compound  space group  case  functional  theoretical band gap [eV]  measured
Ca3SiO  Imma, no. 74  uniaxially strained by +1% along [100]  GW (G₀W₀@r2SCAN)  0.93  unstrained Ca3SiO (Imma): band gap 0.87 eV (powder, diffuse reflectance)
K3U3GeS8  R-3m, no. 166  -  r2SCAN+rVV10  0.00  -
Ag2CdSiSe2S2  Pc, no. 7  -  DFT-HSE06  2.14  -
Rb2NaYbF6  R-3, no. 148  -  DFT-HSE06  6.79  -
PtTiO3  P-1  -  r2SCAN+U  0.57  -
γ-N  -  at p = 2 GPa  rVV10  5.92  N2 (Pa-3): optical gap 8.5 eV (film, 6 K, VUV absorption)
RbLu(SeO4)2  C2/m, no. 12  -  DFT-HSE06  6.04  -
MnPF  P-1  -  DFT-HSE06  0.52  -
InBiO4  C2/c, no. 15  -  mBEEF  0.00  -
GaAl3N4  P-43m  +0.75% biaxial strain in the (111) plane  DFT (LDA)  3.32  GaAl3N4 (alloy, P63mc): band gap 5.2 eV (film, doped, 295 K, photoluminescence)
RbKPbO3  C2/c, no. 15  -  DFT-HSE06  2.89  -
MnHfTiO6  P42nm  -  DFT-HSE06  2.48  -
La5V3O7Se6  Pmmn, no. 59  -  DFT-HSE06  0.58  -
Rb4US5  I4, no. 79  -  DFT-HSE06  2.21  -
SrIrCuZn  R3m, no. 160  uniaxially strained by -1% along [1-100]  mBEEF  0.00  -
Ba8SbP4  C2/m  -  DFT-HSE06  0.00  -